Formula & Symmetry & Case & Method & Remark & Result & measured \\
\hline
IrRu$_{3}$O$_{8}$ & #71 & at 600 K & DFT-r2SCAN & - & cubic forces at classical thermal displacements percent of harmonic 17; four phonon percent of heat carrying phonons scattering 6; tunnelling percent of conductivity 1 & - \\
ZnPt$_{2}$Y$_{2}$ & #71 & - & PET-MAD-S 1.6 (machine-learned potential) & - & bulk modulus 105 GPa & - \\
IrNiZr$_{4}$ & #97 & - & DFT-r2SCAN & - & bulk modulus 133 GPa & - \\
ScBe$_{2}$SmS$_{5}$ & #8 & - & r2SCAN+rVV10 & 4f moments left out; the magnetic order is undecided & net magnetic moment 0.01 μB per atom & - \\
TiSb$_{4}$ & #72 & on the lattice of TiBi4 & HISS+SOC & - & density of states within about 0.4 eV of the Fermi level 0.425 states/eV per atom & - \\
Al$_{2}$ZnCuLa & #119 & on the lattice of LaAuZnAl2 & DFT-r2SCAN & - & resistivity times mean free path, ρλ (along c) 12.08 10⁻¹⁶ Ω m² & - \\
GeNiSi & #62 & - & PET-OMat-S (machine-learned potential) & without LO-TO splitting & highest zone-center phonon frequency 334 cm⁻¹ & - \\
GaInTe$_{3}$ & #11 & - & MACE-MPA-0+D3(BJ) (machine-learned potential) & - & lowest optical phonon at the zone centre (negative if imaginary) 19.16 cm⁻¹ & - \\
Zn5In2S8 & I-4m2 & +1.6% uniaxial strain along [110] & DFT-PBEsol & - & mean electron effective mass 0.17 electron masses & - \\
Pu$_{2}$CuCaO$_{8}$ & #65 & - & DFT-r2SCAN & - & effective density of valence states at 300 K 2e+20 per cm³; distance to the next valence band of its spin 0.17 eV; distance to the valence top of the other spin 0.67 eV & - \\
Gd$_{4}$Rb$_{3}$CsS$_{8}$ & #166 & on the lattice of CsRb3Gd4Se8 & MACE-MPA-0 (machine-learned potential) & - & elastic constant C44 13.92 GPa; Poisson's ratio (Hill average) 0.183; longitudinal speed of sound in a polycrystal 3.517 km/s; transverse speed of sound in a polycrystal 2.191 km/s; elastic Debye temperature 224.9 K & - \\
Sc$_{2}$Se$_{3}$ (scandium(III) selenide) & #163 & - & DFT-r2SCAN & - & electrons per atom (filled shells, Sc 3d) 1.6; electrons per atom (filled shells, Se 4p) 4.7; band centre from the valence band top (filled shells, Se 4p) -2.30 eV & - \\
WTa$_{9}$ & #11 & - & DFT-r2SCAN & - & states at the Fermi level per eV per atom of its element (Ta 5d) 0.95; states at the Fermi level per eV per atom of its element (W 5d) 0.64 & - \\
ZnTi2GeS6 & Pmn21 & - & r2SCAN+rVV10 & - & density 3.41 g/cm³; energy above competing phases 54 meV/atom; cohesive energy 4.52 eV/atom & - \\
Hf8In & I4/mmm & - & DFT-r2SCAN & - & calculated band gap 0.00 eV & - \\
HoAgSn & P63mc & - & DFT-HSE06 & 4f levels left out & calculated band gap 0.00 eV & - \\
Ru$_{6}$La$_{2}$CaP$_{6}$ & #71 & - & DFT-r2SCAN & - & formation energy -1.11 eV per atom & - \\
LaCrUO6 & P-31c & - & r2SCAN+U shifted to the HSE06 gap & - & refractive index at long wavelengths 2.08; electronic permittivity 4.31; refractive index at 589 nm 2.13; birefringence at long wavelengths 0.127; birefringence at 589 nm 0.144; Abbe number 25 & - \\
Zn$_{2}$Y$_{3}$ & #123 & - & DFT-r2SCAN & - & mean interband ε2 from 800 to 2500 nm 27 & - \\
C$_{15}$H$_{15}$N$_{3}$O$_{3}$S & #2 & - & r2SCAN+rVV10 & - & mean Bader charge (C) 0.22 e; mean Bader charge (H) 0.17 e; mean Bader charge (O) -1.30 e; mean Bader charge (N) -1.41 e; mean Bader charge (S) 2.36 e & - \\
ThFe4P12 & Im-3 & electrons & r2SCAN with spin–orbit coupling & The undoped crystal's own electrons and holes change the coefficient by 10 μV/K or more up to 10¹⁸ per cm³ at 600 K and up to 10¹⁹ at 900 K, and the second set's often at heavier doping and lower temperature too. Those values, of which some even have their sign reversed, hang on the gap, and on giving electrons and holes the same relaxation time. r2SCAN usually makes a gap too narrow. HSE06 gives these bands a gap of 1.05 eV & highest power factor over relaxation time (300 K) 29 ×10¹⁰ W/(m K² s); highest power factor over relaxation time (600 K) 56 ×10¹⁰ W/(m K² s); highest power factor over relaxation time (900 K) 70 ×10¹⁰ W/(m K² s) & - \\
Ac$_{2}$NaCsO$_{4}$ & #63 & - & DFT-r2SCAN & - & electron mass (along a) 0.43 m_e; electron mass (along c) 0.74 m_e; electron mass (along b) 1.1 m_e & - \\
Ga$_{2}$Te$_{2}$Se & #9 & - & GW (G0W0 from r2SCAN) & - & calculated band gap 2.24 eV & Ga2Te2Se (defect zincblende, vacancies without long-range order, F-43m): band gap 1.27 eV (optical transmission and reflectance) \\
LiCe2GaS5 & Cmc21 & - & DFT-r2SCAN & - & quadrupole coupling size (Ga) 3.20 MHz; highest NQR line (Ga) 1.67 MHz & - \\